Simulation summary

1. SrZn2Ti2O7 (space group Imm2): DFT-r2SCAN isochoric heat capacity (50 K) 38 J/(mol K), isochoric heat capacity (100 K) 100 J/(mol K), isochoric heat capacity (200 K) 187 J/(mol K), isochoric heat capacity (298 K) 232 J/(mol K), isochoric heat capacity (600 K) 278 J/(mol K), isochoric heat capacity (1000 K) 292 J/(mol K)
2. Mg2AsN3 (space group Cmc2_1): DFT-r2SCAN isochoric heat capacity (50 K) 7.2 J/(mol K), isochoric heat capacity (100 K) 30.6 J/(mol K), isochoric heat capacity (200 K) 75.0 J/(mol K), isochoric heat capacity (298 K) 102.6 J/(mol K), isochoric heat capacity (600 K) 134.4 J/(mol K), isochoric heat capacity (1000 K) 144.0 J/(mol K)
3. BiGeTe3 (space group P-31m): r2SCAN+rVV10 isochoric heat capacity (50 K) 68.5 J/(mol K), isochoric heat capacity (100 K) 100.5 J/(mol K), isochoric heat capacity (200 K) 117.0 J/(mol K), isochoric heat capacity (298 K) 121.0 J/(mol K), isochoric heat capacity (600 K) 124.0 J/(mol K), isochoric heat capacity (1000 K) 124.5 J/(mol K)
4. YZn12 (space group I4/mmm): DFT-r2SCAN isochoric heat capacity (50 K) 121 J/(mol K), isochoric heat capacity (100 K) 235 J/(mol K), isochoric heat capacity (200 K) 296 J/(mol K), isochoric heat capacity (298 K) 311 J/(mol K), isochoric heat capacity (600 K) 321 J/(mol K), isochoric heat capacity (1000 K) 324 J/(mol K)
5. Sr3V2O6 (space group P-1): r2SCAN+U isochoric heat capacity (50 K) 35 J/(mol K), isochoric heat capacity (100 K) 101 J/(mol K), isochoric heat capacity (200 K) 187 J/(mol K), isochoric heat capacity (298 K) 226 J/(mol K), isochoric heat capacity (600 K) 261 J/(mol K), isochoric heat capacity (1000 K) 270 J/(mol K)
6. Al2TeS2 (space group I4_1md): r2SCAN+rVV10 isochoric heat capacity (50 K) 29.5 J/(mol K), isochoric heat capacity (100 K) 57.0 J/(mol K), isochoric heat capacity (200 K) 92.5 J/(mol K), isochoric heat capacity (298 K) 107.5 J/(mol K), isochoric heat capacity (600 K) 120.0 J/(mol K), isochoric heat capacity (1000 K) 123.0 J/(mol K)
7. Fr3Fe2Cl9 (space group P63/mmc): r2SCAN+U+rVV10 isochoric heat capacity (50 K) 151 J/(mol K), isochoric heat capacity (100 K) 246 J/(mol K), isochoric heat capacity (200 K) 314 J/(mol K), isochoric heat capacity (298 K) 332 J/(mol K), isochoric heat capacity (600 K) 344 J/(mol K), isochoric heat capacity (1000 K) 347 J/(mol K)
8. MgCd2Te3 (space group Cc): r2SCAN+rVV10 isochoric heat capacity (50 K) 72.0 J/(mol K), isochoric heat capacity (100 K) 113.4 J/(mol K), isochoric heat capacity (200 K) 138.0 J/(mol K), isochoric heat capacity (298 K) 144.0 J/(mol K), isochoric heat capacity (600 K) 148.2 J/(mol K), isochoric heat capacity (1000 K) 149.4 J/(mol K)
9. KPrTe2 (space group R-3m): r2SCAN+rVV10 isochoric heat capacity (50 K) 54.0 J/(mol K), isochoric heat capacity (100 K) 83.6 J/(mol K), isochoric heat capacity (200 K) 95.2 J/(mol K), isochoric heat capacity (298 K) 97.6 J/(mol K), isochoric heat capacity (600 K) 99.2 J/(mol K), isochoric heat capacity (1000 K) 99.6 J/(mol K)
10. LaBiO3 (space group R-3): DFT-r2SCAN isochoric heat capacity (50 K) 30.0 J/(mol K), isochoric heat capacity (100 K) 60.5 J/(mol K), isochoric heat capacity (200 K) 94.5 J/(mol K), isochoric heat capacity (298 K) 108.0 J/(mol K), isochoric heat capacity (600 K) 120.0 J/(mol K), isochoric heat capacity (1000 K) 123.0 J/(mol K)
11. Bi4SnSe7 (space group P-3m1): r2SCAN+rVV10 isochoric heat capacity (50 K) 160 J/(mol K), isochoric heat capacity (100 K) 248 J/(mol K), isochoric heat capacity (200 K) 284 J/(mol K), isochoric heat capacity (298 K) 293 J/(mol K), isochoric heat capacity (600 K) 298 J/(mol K), isochoric heat capacity (1000 K) 299 J/(mol K)
12. CaRu2O6 (space group P-31m): DFT-r2SCAN isochoric heat capacity (50 K) 21.6 J/(mol K), isochoric heat capacity (100 K) 63.9 J/(mol K), isochoric heat capacity (200 K) 131.4 J/(mol K), isochoric heat capacity (298 K) 169.2 J/(mol K), isochoric heat capacity (600 K) 207.9 J/(mol K), isochoric heat capacity (1000 K) 217.8 J/(mol K)
13. potassium aurate (KAuO2) (space group Pmmm): DFT-r2SCAN isochoric heat capacity (50 K) 23.2 J/(mol K), isochoric heat capacity (100 K) 46.0 J/(mol K), isochoric heat capacity (200 K) 69.6 J/(mol K), isochoric heat capacity (298 K) 82.0 J/(mol K), isochoric heat capacity (600 K) 94.4 J/(mol K), isochoric heat capacity (1000 K) 97.6 J/(mol K)
14. MnScGaS4 (space group Pnma): DFT-r2SCAN isochoric heat capacity (50 K) 37.1 J/(mol K), isochoric heat capacity (100 K) 91.0 J/(mol K), isochoric heat capacity (200 K) 141.4 J/(mol K), isochoric heat capacity (298 K) 158.2 J/(mol K), isochoric heat capacity (600 K) 170.1 J/(mol K), isochoric heat capacity (1000 K) 172.9 J/(mol K)
15. orthorhombic cobalt ditelluride (CoTe2): DFT-r2SCAN isochoric heat capacity (50 K) 26.1 J/(mol K), isochoric heat capacity (100 K) 53.4 J/(mol K), isochoric heat capacity (200 K) 68.4 J/(mol K), isochoric heat capacity (298 K) 71.7 J/(mol K), isochoric heat capacity (600 K) 74.1 J/(mol K), isochoric heat capacity (1000 K) 74.4 J/(mol K) [lab value: heat capacity = 75.24 J/(mol K) (298.15 K, adiabatic-shield calorimetry)]
16. CsGdMnSe3 (space group Cmcm): r2SCAN+rVV10 isochoric heat capacity (50 K) 68.4 J/(mol K), isochoric heat capacity (100 K) 114.0 J/(mol K), isochoric heat capacity (200 K) 138.6 J/(mol K), isochoric heat capacity (298 K) 144.6 J/(mol K), isochoric heat capacity (600 K) 148.2 J/(mol K), isochoric heat capacity (1000 K) 149.4 J/(mol K)
17. BaTb2NiO5 (space group Immm): r2SCAN+U isochoric heat capacity (50 K) 42.3 J/(mol K), isochoric heat capacity (100 K) 97.2 J/(mol K), isochoric heat capacity (200 K) 160.2 J/(mol K), isochoric heat capacity (298 K) 188.1 J/(mol K), isochoric heat capacity (600 K) 214.2 J/(mol K), isochoric heat capacity (1000 K) 220.5 J/(mol K)
18. MnPt4 (space group I4/m): DFT-r2SCAN isochoric heat capacity (50 K) 51.0 J/(mol K), isochoric heat capacity (100 K) 94.0 J/(mol K), isochoric heat capacity (200 K) 115.5 J/(mol K), isochoric heat capacity (298 K) 120.5 J/(mol K), isochoric heat capacity (600 K) 123.5 J/(mol K), isochoric heat capacity (1000 K) 124.5 J/(mol K)
19. HgMnTe2 (space group R3m): r2SCAN+rVV10 isochoric heat capacity (50 K) 58.4 J/(mol K), isochoric heat capacity (100 K) 81.6 J/(mol K), isochoric heat capacity (200 K) 94.0 J/(mol K), isochoric heat capacity (298 K) 97.2 J/(mol K), isochoric heat capacity (600 K) 99.2 J/(mol K), isochoric heat capacity (1000 K) 99.6 J/(mol K)
20. Ag2Cr2SnS6 (space group C2/m): DFT-r2SCAN isochoric heat capacity (50 K) 66 J/(mol K), isochoric heat capacity (100 K) 136 J/(mol K), isochoric heat capacity (200 K) 218 J/(mol K), isochoric heat capacity (298 K) 246 J/(mol K), isochoric heat capacity (600 K) 267 J/(mol K), isochoric heat capacity (1000 K) 272 J/(mol K)
21. Sr3ScRhO6 (space group R-3c): DFT-r2SCAN isochoric heat capacity (50 K) 33 J/(mol K), isochoric heat capacity (100 K) 99 J/(mol K), isochoric heat capacity (200 K) 184 J/(mol K), isochoric heat capacity (298 K) 223 J/(mol K), isochoric heat capacity (600 K) 260 J/(mol K), isochoric heat capacity (1000 K) 268 J/(mol K)
22. L10 PdZn (space group P4/mmm): DFT-r2SCAN isochoric heat capacity (50 K) 16.0 J/(mol K), isochoric heat capacity (100 K) 34.8 J/(mol K), isochoric heat capacity (200 K) 45.2 J/(mol K), isochoric heat capacity (298 K) 47.6 J/(mol K), isochoric heat capacity (600 K) 49.4 J/(mol K), isochoric heat capacity (1000 K) 49.6 J/(mol K)
23. CuTi2O5 (space group C2/c): DFT-r2SCAN isochoric heat capacity (50 K) 16.0 J/(mol K), isochoric heat capacity (100 K) 55.2 J/(mol K), isochoric heat capacity (200 K) 117.6 J/(mol K), isochoric heat capacity (298 K) 150.4 J/(mol K), isochoric heat capacity (600 K) 184.0 J/(mol K), isochoric heat capacity (1000 K) 193.6 J/(mol K)
24. LaZn2PN4 (space group I-42m): DFT-r2SCAN isochoric heat capacity (50 K) 23.2 J/(mol K), isochoric heat capacity (100 K) 62.4 J/(mol K), isochoric heat capacity (200 K) 113.6 J/(mol K), isochoric heat capacity (298 K) 144.0 J/(mol K), isochoric heat capacity (600 K) 180.0 J/(mol K), isochoric heat capacity (1000 K) 192.0 J/(mol K)